DFT results

Formula	Symmetry	System	Theory	Remark	Result	experimental value
Ba$_{2}$PSbSn	P2$_{1}$/m	-	HSE06 with spin–orbit coupling	-	undoped conductivity over relaxation time (300 K) 0.026 ×10¹⁸ per Ω m s; undoped conductivity over relaxation time (600 K) 0.56 ×10¹⁸ per Ω m s; undoped conductivity over relaxation time (900 K) 1.9 ×10¹⁸ per Ω m s	-
Mg$_{3}$PtSr	P2$_{1}$/m	-	r2SCAN	-	elastic constant (C44) 6.6 GPa; elastic constant (C55) 20.6 GPa; elastic constant (C66) 15.5 GPa; elastic constant (C15) 0.5 GPa; elastic constant (C25) 2.2 GPa; elastic constant (C35) -2.1 GPa	-
erbium tantalate	P2/c	-	r2SCAN	-	highest polar longitudinal frequency 833 cm-1	-
largely disordered BaTi on amorphous HfO2	-	-	r2SCAN	a learned potential made the glass; this method failed its lab check	effective work function 3.364 eV	-
AuScZr$_{2}$	Immm	-	r2SCAN	-	elastic constant (C11) 144 GPa; elastic constant (C12) 80.3 GPa; elastic constant (C13) 78.8 GPa; elastic constant (C22) 160 GPa; elastic constant (C23) 45.9 GPa; elastic constant (C33) 149 GPa	-
InMgSb	Pnma	-	r²SCAN+rVV10 shifted to the HSE06 gap	-	theoretical onset above band gap 0.37 eV; onset of direct absorption at 10 per μm 0.96 eV; direct absorption at 589 nm 75 per μm; efficiency of an ideal solar cell 0.5 μm thick by direct absorption 5.4 %	-
BaCa2F6	C2/m	-	r2SCAN	-	energy of formation -4.1 eV per atom	-
a-PTaO$_{5}$ in contact with 4H-SiC	-	-	r2SCAN	a learned potential made the glass	insulator density 4.313 g/cm³; insulator's optical permittivity 2.860	-
NaO$_{6}$Pb$_{2}$Re	Pa-3	-	r2SCAN	-	density 8.18 g/cm³; energy above competing phases 69 meV/atom; cohesive energy 4.75 eV/atom	-
Br$_{2}$S$_{2}$Zr	C2/m	(001) biaxial strain, ε = -1%	BEEF-vdW	-	energy relative to the unstrained cell 1.409 meV/atom; mean in-plane stress, positive in tension -0.732 GPa	-
high cristobalite (O$_{2}$Si)	-	-	r2SCAN	-	bulk over shear modulus 2.73; longitudinal sound speed 10.9 km/s; transverse sound speed 5.41 km/s; mean sound speed 6.08 km/s; Debye temperature 705 K; minimum lattice thermal conductivity 1.8 W/(m K)	O2Si (C2/c): mean speed of sound 5.042 km/s (measured elastic constants); O2Si (amorphous): longitudinal speed of sound 5900 m/s (silica glass), Debye temperature 495 K (from elastic constants); O2Si (amorphous, vitreous silica): transverse speed of sound 3750 m/s (ultrasonics)
Sn	P-62m	-	LDA	-	density of states within about 0.2 eV of the Fermi level 0.588 states/eV per atom	-
Cu$_{2}$O$_{8}$Ru$_{3}$	C2/m	-	r2SCAN	-	rms displacement along one axis at 0 K (Cu) 0.041 Å; rms displacement along one axis at 0 K (Ru) 0.031 Å; rms displacement along one axis at 0 K (O) 0.052 Å	-
Cu2GeTe3	Imm2	+2% biaxial strain in the (010) plane	r2SCAN	-	lowest optical phonon at the zone centre (negative if imaginary) 50.47 cm⁻¹	-
Cu$_{2}$LaY	Amm2	-	r2SCAN	-	interband ε2 (3 eV) 7.6; interband ε2 (5 eV) 5.5	-
BaTe2O6	Cmcm	O vacancy, site 16h at 0.24 0.11 0.04, in the growth that favours it most	r²SCAN with HSE06 band edges	further charges may be stable	formation energy with Fermi level at valence band top (charge +2) -2.16 eV; formation energy with Fermi level at valence band top (charge +1) -0.47 eV; formation energy with Fermi level at valence band top (charge 0) 0.86 eV; formation energy with Fermi level at valence band top (charge -1) 3.48 eV; formation energy with Fermi level at valence band top (charge -2) 5.11 eV	-